Calculated properties

When NdZnAsO (P4/nmm) is calculated with HSE06, without spin-orbit coupling (remark: 4f levels left out), the calculated band gap E<sub>g</sub> in the photovoltaic cell is 1.61 eV. As measured, it has a band gap of 1.9 eV (optical).
When rhombohedral ordered Ga<sub>0.8</sub>Al<sub>0.2</sub>As (R3m) is calculated with HSE06, with r²SCAN's spin-orbit correction, the calculated band gap E<sub>g</sub> in the photovoltaic cell is 1.41 eV. Measurements on Ga0.8Al0.2As (alloy, F-43m) find a band gap of 1.7 eV (film, host layers of quantum well solar cell).